Calculated properties

r2SCAN meta-GGA predicts that AlVO4-type aluminum orthophosphate has an E_form of -2.82 eV atom⁻¹. Measurements on AlPO4 (P3221) find a formation enthalpy of -1734 kJ/mol (298.15 K, HF solution calorimetry of Juza et al.).
PET-OMAD-S+D3(BJ) (machine-learned potential) predicts that Pb2CdI6 in P-31m has an E_form of -0.90 eV atom⁻¹.
vdW-DF-cx predicts that La4N2O in R-3m (remark: doubtful: it includes the strain energy of another functional's geometry) has an E_form of -1.87 eV atom⁻¹.
r2SCAN meta-GGA predicts that Au2 Pd1 Zn1 in #123 has an E_form of -0.31 eV atom⁻¹.
r2SCAN+rVV10 gives P3 Pa1 Sr2 in #15 an E_form of -1.41 eV atom⁻¹.
r2SCAN meta-GGA predicts that B2 Be1 O4 in #82 has an E_form of -2.64 eV atom⁻¹.
r2SCAN+rVV10 gives Ca1 Li1 N1 in #62 an E_form of -0.81 eV atom⁻¹. In the lab, it shows a formation enthalpy of -217 kJ/mol (powder, high-temperature oxide melt drop solution calorimetry).
r2SCAN meta-GGA predicts that La1 Sr2 Zn2 in #127 has an E_form of -0.14 eV atom⁻¹.
r2SCAN+rVV10 gives Cu6 Ti1 Zn1 in #25 an E_form of -0.05 eV atom⁻¹.
r2SCAN meta-GGA gives Ge2 Hf1 O8 Zr1 in #119 an E_form of -2.79 eV atom⁻¹.
r2SCAN meta-GGA predicts that Ru1 Y2 Zn6 in #164 has an E_form of -0.35 eV atom⁻¹.
r2SCAN meta-GGA gives TiPdSi in P-62m an E_form of -0.84 eV atom⁻¹.
r2SCAN+rVV10 gives Ge1 O8 P2 Sr1 in #12 an E_form of -2.60 eV atom⁻¹.
r2SCAN meta-GGA predicts that BaBi2Se4 in Imma has an E_form of -0.94 eV atom⁻¹.
r2SCAN meta-GGA predicts that In9 Rh4 Sc11 in #65 has an E_form of -0.75 eV atom⁻¹.
rSCAN gives As1 Bi1 Hg1 Sn1 in #24 (remark: doubtful: it includes the strain energy of another functional's geometry) an E_form of 0.06 eV atom⁻¹.
DFT (PBEsol) predicts that Hg3S2Te in P3m1 has an E_form of -0.15 eV atom⁻¹.
r2SCAN meta-GGA gives GdBi2O4I in P4/mmm an E_form of -2.06 eV atom⁻¹.
r2SCAN meta-GGA predicts that Al1 Ir2 V1 in #225 has an E_form of -0.68 eV atom⁻¹.
SCAN gives GeO2 in C2/m (remark: doubtful: it includes the strain energy of another functional's geometry) an E_form of -1.81 eV atom⁻¹. In the lab, GeO2 (phase not stated) shows a formation enthalpy of -580 kJ/mol (298 K).
r2SCAN meta-GGA gives Mn4 N3 Zn1 in #194 an E_form of -0.48 eV atom⁻¹.
r2SCAN meta-GGA predicts that Be3 Mn5 Si7 in #42 has an E_form of -0.23 eV atom⁻¹.
r2SCAN meta-GGA predicts that CmNi2Pt3 in #191 has an E_form of -0.62 eV atom⁻¹.
r2SCAN meta-GGA gives Be1 S3 Se2 Zn4 in #160 an E_form of -0.93 eV atom⁻¹.